Simulation summary

a Pourbaix diagram (r2SCAN, with tabulated energies of ions and oxides) gives CuAu-type NiPt (pH: 7) an aqueous decomposition free energy ΔG_pbx at 1.23 V and pH 7 of 1.72 eV atom⁻¹, a fraction of atoms, not counting oxygen and hydrogen, that pass into solution or the gas phase at pH 7 and a potential of 1.23 V of 0.00 % and a volume of oxygen-bearing solid decomposition products relative to the original volume at 1.23 V and pH 7 of 2.5.
a Pourbaix diagram (r2SCAN+rVV10, with tabulated energies of ions and oxides) gives Ga4GeSb2Te in No. 121 (pH: 7) an aqueous decomposition free energy ΔG_pbx at 1.23 V and pH 7 of 4.81 eV atom⁻¹, a fraction of atoms, not counting oxygen and hydrogen, that pass into solution or the gas phase at pH 7 and a potential of 1.23 V of 12 % and a volume of oxygen-bearing solid decomposition products relative to the original volume at 1.23 V and pH 7 of 1.0.
a Pourbaix diagram (r2SCAN, with tabulated energies of ions and oxides) predicts that gamma-TiCu (pH: 7) has an aqueous decomposition free energy ΔG_pbx at 1.23 V and pH 7 of 5.14 eV atom⁻¹, a fraction of atoms, not counting oxygen and hydrogen, that pass into solution or the gas phase at pH 7 and a potential of 1.23 V of 0.00 % and a volume of oxygen-bearing solid decomposition products relative to the original volume at 1.23 V and pH 7 of 1.9.